Computed values

cubic ScTiCo2 (space group Fm-3m, No. 225) by DFT (r2SCAN) → mass density 6.10 g/cm3, energy relative to competing phases 33 meV atom⁻¹, cohesive energy E_c 4.88 eV per atom, N(E_F) 0.36 per eV per atom
cubic Cs3Na3Lu2F12 (space group Ia-3d, No. 230) by DFT (r2SCAN) → static dielectric constant κ 5.3
hexagonal Ca2SbO3(OH)3 (space group P63cm, No. 185) by a learned potential, harmonic, on a structure that the potential relaxed and DFT didn't → wavenumber of the lowest-lying q = 0 optical phonon computed with an ML potential (negative for an unstable mode) 36 cm⁻¹, maximum phonon frequency at Γ from a machine-learned interatomic potential (no NAC) 3130 cm⁻¹, MLIP-predicted frequency of the softest cell-doubling mode (negative for an unstable mode) 26 cm⁻¹, largest imaginary phonon frequency from a machine-learning potential (given as negative, 0 if none) 0 cm⁻¹, phonon ω_max (MLIP) 3138 cm⁻¹, ⟨ω_ph⟩ (ML potential) 690 cm⁻¹
hexagonal Mn2Se3 (space group P-6m2, No. 187) by DFT (r2SCAN) → net magnetic moment μ 1.60 μ_B/atom
hexagonal BaAgSb (space group P63/mmc, No. 194) by B3PW91 → calculated energy gap 0.71 eV
Ta3V2B2 (space group Cmmm) by DFT (r2SCAN) → mass density 12.25 g/cm3, energy relative to competing phases 110 meV atom⁻¹, cohesive energy E_c 7.02 eV per atom, N(E_F) 0.73 per eV per atom
hexagonal MoP, uniaxial strain ∥ [0001]: +0.8% by AM05 → product of resistivity and electron mean free path in the ab plane 12.37 10⁻¹⁶ Ω m², ρ_0 × λ (∥ c) 8.907 10⁻¹⁶ Ω m², strain energy E_s 1.136 meV atom⁻¹, uniaxial stress (tension positive) 3.267 GPa
monoclinic Sb2GaP2As (space group Cm, No. 8), 2D form, 1 monolayer by PBE+D3(BJ) → cleavage energy E_cl 0.47 J/m²
Cs2TeI6 (space group Fm-3m), at 1 GPa by MACE-MPA-0 (machine-learned potential) → mean atomic volume 45.2 Å3/atom
rhombohedral LiMgFeF6 (space group R3, No. 146) by r2SCAN+U → mean atomic volume 11.2 Å3/atom
L12 TiPd3, uniaxial strain ∥ [001]: +1.6% by vdW-DF-cx → mean atomic volume 14.6 Å3/atom [measured: unstrained TiPd3 (Pm-3m): volume 13.94 Å³/atom (diffraction)]
B2 CsCl by PET-OMAD-S (machine-learned potential) → mean atomic volume 33.5 Å3/atom [measured: volume 35.04 Å³/atom (diffraction)]
CsCl-type SnSb (space group Pm-3m, No. 221) by DFT (r2SCAN) → flat-surface absorptance averaged over the solar spectrum 15 %, negative of the ratio of the real to the imaginary part of the permittivity at 633 nm 1.05, spectral reflectance at 633 nm 77 %, visible light transmittance of a film 10 nm thick 11 %
tetragonal YGaN2 (space group P-4m2, No. 115), -3% equibiaxial strain in (001) by DFT (r2SCAN) → electron effective mass m* 0.25 mₑ
tetragonal GaAlSb2 (space group P-4m2, No. 115) by hybrid DFT (HSE06) → net magnetic moment μ 0.00 μ_B/atom
cubic Ti6CuGe (space group Pm-3, No. 200) by DFT (r2SCAN) → ω_log (r2SCAN) 21.7 meV, r2SCAN-calculated λ × mean-squared phonon energy 135 meV²
rhombohedral GeTe, +2% equibiaxial strain in (0001) by GW (G0W0 from PBE) → calculated energy gap 0.42 eV [measured: unstrained GeTe (distorted rock salt, R3m): band gap 0.6 eV]
orthorhombic Li2NiFe3F12 (space group Cmm2, No. 35) by r2SCAN+U (remark: the magnetic order is undecided) → net magnetic moment μ 0.00 μ_B/atom
rhombohedral InAlNSb (space group R3m, No. 160) by DFT-PBEsol (remark: doubtful) → average electron speed at the Fermi level 4.221 10⁵ m/s
D022 HfAl3 (space group I4/mmm, No. 139) by DFT (r2SCAN) → minimum over directions of the r2SCAN phonon-limited resistivity ρ at room temperature 9.21 micro-ohm cm
tetragonal CaCd2Ge2 (space group I4/mmm, No. 139) by DFT (r2SCAN) → highest zone-centre vibrational wavenumber excluding the longitudinal-optical (LO) shift 224 cm⁻¹, min. optical phonon freq. 50 cm⁻¹, in-phase vibration frequency of Ca and its periodic replicas 108 cm⁻¹
monoclinic PbV2O6 (space group C2/m, No. 12) by r2SCAN+U → mass density 5.72 g/cm3, energy relative to competing phases 23 meV atom⁻¹ [measured: PbV2O6 (Pnma): density 5.88 g/cm³]
rhombohedral In4TeSeS2 (space group R3m, No. 160) by PBE+D3(BJ) (remark: doubtful: the gap is so narrow that the bands may be inverted) → hole conductivity effective mass (directional harmonic mean) 0.522 mₑ
tetragonal NaLi2BN2 (space group I4/mmm, No. 139) by HSE06, of the electrons alone, at long wavelengths → birefringence 0.232, refractive index n 1.787